Simulation summary

A15 Mo3Ga was studied in PBE+D3, where its lattice constant a equals 4.914 Å. As measured, Mo3Ga (Pm-3n) has a = 4.945 Å (300 K, diffraction).
Within N12, chalcopyrite CuInSe2 (space group I-42d) is found to have a lowest optical phonon at the zone centre (negative if imaginary) of 61.49 cm⁻¹.
NaMnF3 (space group Pnma) was studied in hybrid DFT (HSE06), where its energy of formation equals -2.90 eV/atom.
Within DFT (r2SCAN), MgSi (space group Cmcm) is found to have a nearest neighbours (Si–Si) of 2.39 Å and a nearest neighbours (Mg–Si) of 2.75 Å.
Within DFT (r2SCAN), Mn7Ge3O20 (space group Cm, #8) is found to have a density of 4.18 g/cm³, an energy above competing phases of 46 meV/atom and a cohesive energy of 4.94 eV/atom.
PbZnSSe (space group P3m1, #156) was studied in DFT (PBEsol), where its bulk modulus equals 54 GPa.
MgCu3H (space group Pm-3m, #221) was studied in PBEsol with the coupling to phonons, where its Sommerfeld coefficient γ equals 4.99 mJ/(mol K²).
Ag2PSe5 (space group P1) was studied in r2SCAN+rVV10, where its elastic constant (C45) equals -0.7 GPa, its elastic constant (C46) equals -1.1 GPa and its elastic constant (C56) equals -1.5 GPa.
Within DFT (PBEsol), ZnCdTi2O6 (space group R3, #146) (1 + 1 superlattice) is found to have a volume of 10.8 Å³/atom.
Within r2SCAN+rVV10, ammonium dithiocarbamate (NH4CH2NS2) (space group Cc, #9) is found to have a volume of 11.1 Å³/atom.
Within DFT (r2SCAN), MgAgAu2 (space group I-4m2, #119) is found to have an elastic constant (C11) of 140 GPa, an elastic constant (C12) of 100 GPa, an elastic constant (C13) of 100 GPa, an elastic constant (C33) of 142 GPa, an elastic constant (C44) of 46.2 GPa and an elastic constant (C66) of 48.6 GPa.
Within r2SCAN+rVV10 shifted to the HSE06 gap, Sr8Sb4OF2 (space group I4/mmm, #139) is found to have a calculated onset above band gap of 0.13 eV, an onset of direct absorption at 10 per μm of 2.52 eV, a direct absorption at 589 nm of 5.6 per μm and an efficiency of an ideal solar cell 0.5 μm thick by direct absorption of 27.3 %.
Within DFT (r2SCAN), Ga7S10 (space group R32, #155) is found to have an elastic constant (C11) of 51.1 GPa, an elastic constant (C12) of 10.7 GPa, an elastic constant (C13) of 11.2 GPa, an elastic constant (C33) of 80.8 GPa, an elastic constant (C44) of 22.1 GPa and an elastic constant (C14) of -2.7 GPa.
Li2PbMnF6 (space group R3, #146) was studied in r2SCAN+U, where its calculated band gap equals 4.29 eV.
Al0.59Si0.41O1.705 glass was studied in r2SCAN+rVV10 (remark: a learned potential made the glass), where its density equals 2.709 g/cm³, its Young's modulus equals 103.368 GPa, its mean coordination of the cations equals 4.265, its mean bond length equals 1.732 Å and its formation energy equals -3.069 eV/atom.
Within r2SCAN+rVV10 with HSE06 band edges, Cc Cu2SnS3(010) on F-43m AlAs(100) is found to have a valence offset (film less substrate) of 0.468 eV and a conduction offset (film less substrate) of -0.910 eV.